First-principles data

When BaBiPd3 [Imma] is calculated with r²SCAN+rVV10, the magnitude of CQ(Bi) is 280 MHz and the highest nuclear quadrupole resonance frequency of bismuth is 46.4 MHz.
When F-43m GaSb(111)A on R-3 BiI3(01-12) is calculated with r²SCAN+rVV10 with HSE06 band edges, the valence band offset ΔEv (positive if lower in BiI3) is 1.79 eV and the conduction band offset ΔEc (positive if lower in BiI3) is 0.406 eV.
When FeIr6Rh [P4/mmm] is calculated with r²SCAN, the formation energy from the elements is 0.0 eV per atom.
We ran a hybrid's calculation of manganese's light (HSE06 ΔSCF on r²SCAN+U's structure, scaled to measurement) on B2MgO5Sr [P21/c] and found that its Mn²⁺ emission energy is 1.98 eV.
We ran r²SCAN on Al3MgPd4Sr2 [P-4m2] and found that its magnitude of CQ(Mg) is 5.46 MHz and its highest nuclear quadrupole resonance frequency of magnesium is 1.64 MHz.
We ran HSE06 on AlSe3Y [Pm] and found that its electronic dielectric constant is 5.36, its optical index n is 2.32, its birefringence is 0.238, its below-gap reflectance is 0.157 and its electronic polarizability is 19.6 Å³ per formula unit.
When Cl6Cs2LiPu [Fm-3m] is calculated with r²SCAN+rVV10, the Pu magnetic moment is 4.66 Bohr magnetons.
When a 2D sheet of silicon monotelluride [Cmc21] (3 layers) is calculated with LDA, the surface ionization potential (IP) is 4.7 eV.
When Dy2ErK3O6 [C2/m] is calculated with r²SCAN, the electron effective mass mn* (density of states) is 1.5 m_0, the conduction band effective density of states Nc at 300 K is 4.5e+19 per cm³ and the CB1–CB2 separation is 0.76 eV.
When a (100)-oriented Cl5Cs2Ni surface [I4mm] (18.0 Å film) is calculated with PET-OMat-S (machine-learned potential), the surface energy is 0.1 J/m2.
When Be2GeS4 [I-4] is calculated with HSE06, the computed band gap Eg is 2.9 eV.
We ran r²SCAN+D4 on MgInAlSe2S2 [C2] and found that its orientationally averaged electronic relative permittivity εr,∞ is 4.939 and its long-wavelength index of refraction (isotropic average) is 2.222.
We ran r²SCAN+U+rVV10 on Br6Mn2Tl [P-31m] and found that its occupied Br 4p band centre relative to the VBM is -2.29 eV.
We ran r²SCAN on STi2 [Pnma] and found that its formation energy from the elements is -1.2 eV per atom.
We ran HSE06+D3 on C2Cl4N3P [Cmcm] (-3% uniaxial strain along [001]) and found that its computed band gap Eg is 4.9 eV.
We ran HSE06 on BiFO3S [P21/m] and found that its computed band gap Eg is 4.6 eV.
When CsAlH4 [Pnma] is calculated with r²SCAN, the u_rms(H) along a at 298 K is 0.305 Å, the RMS atomic displacement (H, b axis, 298 K) is 0.303 Å and the u_rms,∥c(H, 298 K) is 0.310 Å.
When yttrium molybdate [C2/c] is calculated with r²SCAN shifted to the HSE06 gap, the E_onset (direct absorption, α = 1/μm) is 4.79 eV, the computed absorption onset relative to the band gap is 0.16 eV, the E_onset (direct absorption, α = 10/μm) is 4.95 eV, the α_direct at λ = 589 nm is 0.00 per μm and the ideal solar cell efficiency for a 0.5 μm thick absorber with direct absorption only is 0.0 %.
When germanium nitride [P31c] is calculated with HSE06, the computed band gap Eg is 3.8 eV.
When the (023) surface of Zr4AlN2 [Cmcm] is calculated with r²SCAN, the surface energy is 1.9 J/m2.
We ran r²SCAN+rVV10 on NiCo3Se8 [C2/m] and found that its interband part of Im ε(ω) at a photon energy of 3 eV is 11 and its interband part of Im ε(ω) at a photon energy of 5 eV is 5.8.
When CoNi14Zn [Amm2] is calculated with r²SCAN, the Co magnetic moment is 2.00 Bohr magnetons and the Zn magnetic moment is -0.04 Bohr magnetons.
When Gd2HfO5 [C2/c] is calculated with r²SCAN, the formation energy from the elements is -3.7 eV per atom.
We ran r²SCAN+U on BaLa2Mn3O9 [P-3c1] and found that its average volume per atom is 12 Å³ per atom.
We ran r²SCAN+rVV10 on YPb [Cmcm] and found that its average DOS within approximately ±0.2 eV of the Fermi level is 0.533 states/eV per atom and its average vF is 5.068 10⁵ m/s.
When LuO4Sb [C2/c] is calculated with HSE06, the volumetric mass density is 8.320 g cm⁻³, the average distance from each atom to its closest neighbor is 1.982 Å, the a-axis length is 6.878 Å, the lattice parameter b is 10.83 Å, the c-axis lattice parameter is 4.997 Å and the ∠(a, c) of the conventional cell is 129.3 °.
We ran r²SCAN+rVV10 on In2MoRuSe6 [P1] and found that its magnetic moment per atom is 0.0 Bohr magnetons per atom.
When carbon disulfide [P-3m1] is calculated with r²SCAN+rVV10, the average DOS within approximately ±0.2 eV of the Fermi level is 0.362 states/eV per atom, the average vF is 7.399 10⁵ m/s and the relative energy E_rel (reference: Cmce structure) is 1197 meV atom⁻¹.
We ran r²SCAN on Ga11Mn4 [P-1] and found that its magnetic moment per atom is 0.0 Bohr magnetons per atom.
We ran r²SCAN on KAsClF3 [P-1] and found that its electron effective mass mn* (density of states) is 9.7 m_0, its conduction band effective density of states Nc at 300 K is 7.6e+20 per cm³, its CB1–CB2 separation is 0.01 eV, its valence-band hole effective mass is 6.3 m_0, its hole DOS effective mass is 7.8 m_0 and its valence-band effective DOS at 300 K is 5.4e+20 per cm³.
When La3Pt3Sb4 [I-43d] is calculated with r²SCAN+rVV10, the computed band gap with SOC is 0.00 eV.
We ran r²SCAN+rVV10 on P63/mmc Cr2AlC(0001) on Pm-3n Mo3Ge(110) and found that its work of separation (WoS) is 5.03 J/m2, its shortest interfacial contact distance is 2.22 Å and its V_CPD is 0.75 eV.